{"formula": "indium replacing silicon at the interface between PtSi(001) and Si(001)", "case": "0.84×10¹⁴ cm⁻²", "xc": "HSE06", "remark": "an idealized interface; the same calculation in r2SCAN failed its lab check", "segregation energy relative to bulk silicon [eV]": -1.95, "segregation energy from bulk PtSi [eV]": -0.50, "partition energy in PtSi relative to Si [eV]": -1.45, "Δφ_Bn, doped minus clean interface [eV]": -0.07}
{"formula": "ordered ZnS0.5Se0.5", "sg": "No. 122", "case": "+1% (110) biaxial strain", "xc": "PBEsol", "lowest optical-branch frequency at the BZ center (negative for an imaginary mode) [cm-1]": 76.63}
{"formula": "Al2Rh2Sr", "sg": "No. 129", "xc": "r2SCAN", "principal component of the electric field gradient at the strontium site [×10²¹ V/m²]": -0.90, "strontium electric field gradient (EFG) asymmetry parameter": 0.00, "abs(C_Q) for Sr [MHz]": 6.67, "maximum strontium nuclear quadrupole resonance (NQR) frequency [MHz]": 1.11}
{"formula": "GaRhZr", "sg": "No. 189", "case": "(11-21) face, top layer Rh, then Ga and, on the other side, top layer 2 Rh, then 2 Zr", "xc": "r2SCAN", "average surface energy [J/m2]": 1.68, "mean surface stress (f_xx + f_yy)/2 (tension positive) [N/m]": 1.7}
{"formula": "HgCd3Te4", "sg": "P-4m2", "case": "Li on Hg's site", "xc": "r2SCAN+rVV10 with HSE06 band edges", "acceptor ionization energy (0/-1) [eV]": 0.03, "E_CBM - E(0/-1) [eV]": 1.08}
{"formula": "orthorhombic Cu3Sn(100)/delafossite PtCoO2(0001) interface", "xc": "r2SCAN+rVV10", "ideal work of separation [J/m2]": 5.07, "d_min (film–substrate) [angstrom]": 2.60, "contact potential difference [eV]": -0.55}
{"formula": "Cd3P4Sb4Zn", "sg": "No. 1", "xc": "r2SCAN", "formation energy per atom [eV per atom]": -0.1}
{"formula": "Y2AuSe", "sg": "Cmcm", "xc": "r2SCAN", "ω_p [eV]": 3.32, "v_F,rms [×10⁵ m/s]": 4.61, "figure of merit ρ_0λ [×10⁻¹⁶ Ω m²]": 21.8, "minimum plasma energy ħω_p [eV]": 1.82, "maximum plasma frequency [eV]": 4.36, "resistivity scaling figure of merit ρλ for the best axis [×10⁻¹⁶ Ω m²]": 12.5}
{"formula": "β-Ga2O3", "case": "N(O)", "xc": "PBE0", "E(+4/+2) - E_VBM [eV]": 1.35, "E(+2/+1) - E_VBM [eV]": 1.61, "E(+1/0) - E_VBM [eV]": 1.99, "acceptor ionization energy (0/-1) [eV]": 2.87, "expt.": "Ga2O3 (β, C2/m): defect level above the valence band 0.165 eV (film, for N, acceptor)"}
{"formula": "CuGa5Mg", "sg": "No. 123", "xc": "r2SCAN", "average Bader charge of Mg [e]": 1.61, "average Bader charge of Cu [e]": -0.35, "average Bader charge of Ga [e]": -0.25}
{"formula": "SrGaH5", "sg": "P21", "case": "on the lattice of BaGaH5", "xc": "r2SCAN", "remark": "without LO-TO splitting", "highest phonon wavenumber at q = 0 (without LO–TO splitting) [cm-1]": 1905}
{"formula": "HfTi2N2", "sg": "R-3m", "xc": "r2SCAN", "density ρ [g/cm3]": 8.26, "energy relative to competing phases [meV per atom]": 53, "N(E_F) [per eV per atom]": 0.31}
{"formula": "wolframite-type NiMoO4", "sg": "P2/c", "case": "(120) surface", "xc": "r2SCAN", "surface energy σ [J/m2]": 0.9}
{"formula": "AgFMoO3", "sg": "No. 11", "case": "mobile electrons", "xc": "HSE06 + SOC", "largest ratio of power factor to scattering time at 300 K [×10¹⁰ W/(m K² s)]": 13, "largest ratio of power factor to scattering time at 600 K [×10¹⁰ W/(m K² s)]": 30, "largest ratio of power factor to scattering time at 900 K [×10¹⁰ W/(m K² s)]": 33}
{"formula": "LaSSb", "sg": "No. 129", "xc": "r2SCAN+rVV10", "La 5d orbital occupancy per atom": 1.9, "La 4f orbital occupancy per atom": 0.2, "E_F-referenced center of mass of the occupied La 4f partial DOS [eV]": -2.12, "Sb 5s orbital occupancy per atom": 1.6, "E_F-referenced center of mass of the occupied Sb 5s partial DOS [eV]": -9.16, "Sb 5p orbital occupancy per atom": 3.3}
{"formula": "Bi3O6Sc", "sg": "No. 14", "xc": "r2SCAN", "distance between the nearest scandium and oxygen atoms [angstrom]": 2.14, "distance between the nearest bismuth and oxygen atoms [angstrom]": 2.16}
{"formula": "RhTa6W", "sg": "No. 139", "xc": "r2SCAN", "bulk resistivity times mean free path along the axis where the product is largest [×10⁻¹⁶ Ω m²]": 18.7}
{"formula": "BrCl2INb", "sg": "No. 71", "xc": "r2SCAN+rVV10", "principal component of the electric field gradient at the chlorine site [×10²¹ V/m²]": 4.18, "chlorine electric field gradient (EFG) asymmetry parameter": 0.22, "abs(C_Q) for Cl [MHz]": 8.25, "maximum chlorine nuclear quadrupole resonance (NQR) frequency [MHz]": 4.16}
{"formula": "SmAgAs2", "sg": "Pnma", "xc": "r2SCAN", "average Bader charge of Sm [e]": 1.66, "average Bader charge of Ag [e]": 0.01, "average Bader charge of As [e]": -0.83}
{"formula": "AlMoV6", "sg": "No. 38", "xc": "r2SCAN", "bulk modulus B_0 [GPa]": 192}
{"formula": "Al3AsN2", "sg": "No. 119", "case": "lattice parameters set to Al3N2P values", "xc": "PBEsol", "lowest optical-branch frequency at the BZ center (negative for an imaginary mode) [cm-1]": 127.2}
{"formula": "LaNi2Cu", "sg": "R-3m", "xc": "r2SCAN", "hyperbolic bandwidth [eV]": 0.00, "mean imaginary part of the interband dielectric function from 800 to 2500 nm": 29}
{"formula": "Y4Cu2O9", "sg": "P-421c", "xc": "r2SCAN+U", "shear modulus [GPa]": 72, "Young's modulus (Y) [GPa]": 184}
{"formula": "PtZn3", "sg": "No. 12", "case": "V(Zn)^{×} (site 1 of 3), 32-atom supercell", "xc": "HSE06", "average DOS within approximately ±0.4 eV of the Fermi level [states/eV per atom]": 0.255}
{"formula": "As2Fe", "sg": "No. 58", "xc": "GW (G₀W₀@r2SCAN)", "quasiparticle renormalization factor Z at the VBM": 0.68, "Z factor at the conduction band edge": 0.68, "calculated band gap in the presence of spin-orbit coupling [eV]": 0.48, "expt.": "band gap 0.2 eV (marcasite, single crystal, electrical resistivity)"}
{"formula": "Pm-3m CsPbCl3(100) on Cmc21 SrBi2Ta2O9(100)", "xc": "r2SCAN+rVV10", "d_min (film–substrate) [angstrom]": 2.35}
{"formula": "glassy (Al2O3)0.802(HfO2)0.198", "xc": "r2SCAN with HSE06's shift", "remark": "a learned potential made the glass", "calculated Tauc optical gap [eV]": 5.975, "real part of the refractive index at 633 nm": 1.724}
{"formula": "RbPd2Se3", "sg": "P-3m1", "xc": "r2SCAN + SOC", "valence-band spin splitting [meV]": 0.00, "k-linear spin-splitting coefficient of the valence band [eV Å]": 0.00, "spin splitting Δ_CB [meV]": 0.00, "conduction-band spin-splitting constant α [eV Å]": 0.00}
{"formula": "Co2Cu3Pd2", "sg": "No. 44", "xc": "PBEsol+DMFT", "largest persistent d-electron local moment in the paramagnet [μ_B]": 1.695, "largest instantaneous d-shell magnetic moment [μ_B]": 1.883}
{"formula": "YNiGe", "sg": "Imm2", "xc": "r2SCAN", "calculated bandgap energy [eV]": 0.0}
{"formula": "GaGeNi", "sg": "No. 216", "case": "(110) face, top layer a half-occupied layer of GaGeNi, then GaGeNi", "xc": "r2SCAN", "surface relaxation Δz of the outer Ni atoms (relative to the slab center, outward positive) [angstrom]": -0.14, "surface relaxation Δz of the outer Ga atoms (relative to the slab center, outward positive) [angstrom]": -0.17, "surface relaxation Δz of the outer Ge atoms (relative to the slab center, outward positive) [angstrom]": -0.09}
{"formula": "CrIr2", "sg": "No. 62", "xc": "r2SCAN", "Cr 3d orbital occupancy per atom": 5.0, "E_F-referenced center of mass of the occupied Cr 3d partial DOS [eV]": -2.25, "Ir 5d orbital occupancy per atom": 7.8, "E_F-referenced center of mass of the occupied Ir 5d partial DOS [eV]": -3.82}